compound; space group; case; theory; remark; result; experiment
Ga3VO7; R3m; -; mTASK; -; computed E_g 4.3 eV; -
Tl2CeNpO6; Fm-3m; -; r2SCAN+U; -; ΔE_f -2.5 eV/atom; -
La4Bi4O3S8F; I-42m; -; r2SCAN+rVV10; -; "ε″ (interband, 0.5 eV) 20; ε″ (interband, 0.75 eV) 9.4; ε″ (interband, 1 eV) 2.1; ε″ (interband, 1.25 eV) 0.67; ε″ (interband, 1.5 eV) 0.38; ε″ (interband, 2 eV) 8.5"; -
Cu2Si; Cmcm; -; DFT (r2SCAN); -; ΔE_f 0.0 eV/atom; -
Ir2CoNiSi2; P3m1; -; DFT-PBEsol; -; N(E) within ~0.4 eV of E_F 0.553 states/eV per atom; -
SmNi2P2; Fmmm; +3% biaxial (001) strain at constant perpendicular cell length; hybrid DFT (HSE06); -; net magnetization 0.0 μ_B/atom; -
Co2Ru4Ni6Cu3; C2/m; -; PBEsol+DMFT; -; "largest long-lived d-shell local moment in the paramagnetic state 0.464 μB; maximum equal-time d-shell moment 1.553 μB; quasiparticle mass enhancement factor m*/m_b 1.671"; -
Ba2GaAsTe5; Cmc2_1; -; r2SCAN+rVV10; -; "computed direct gap E_g^dir 1.09 eV; computed band gap including spin-orbit coupling 0.86 eV"; -
DyVB4; Pbam; -; DFT (r2SCAN); -; "Drude plasma energy ħΩ_p 1.85 eV; root-mean-square Fermi velocity 2.82 ×10⁵ m/s; ρλ 43.9 ×10⁻¹⁶ Ω m²; ω_p,min 1.47 eV; maximum plasma frequency 2.26 eV; figure of merit ρλ along the optimal transport axis 33.4 ×10⁻¹⁶ Ω m²"; -
Pb2CuFeO3S; P4/nmm; -; DFT-PBEsol; -; "density 8.676 g/cm^3; mean NN distance 2.188 Å; length of lattice vector a 3.847 Å; cell length c 15.87 Å; Pb-site bond distance averaged over the first neighbor shell 2.674 Å"; -
Sr2CuAuO4; C2/m; -; DFT-PBEsol; doubtful: two programs disagree under PBEsol; hole effective mass (harmonic mean over directions) 1.839 mₑ; -
6H-zinc monoselenide; -; evaluated at temperature T = 300 K; DFT (r2SCAN); -; "a-axis phonon thermal conductivity κ_ph 16 W/m-K; phonon thermal conductivity along b 16 W/m-K; κ_lat (c axis) 13 W/m-K"; ZnSe (F-43m): thermal conductivity = 17.68 W/(m K) (295 K, photopyroelectric diffusivity and effusivity), thermal conductivity = 19 W/(m K) (300 K)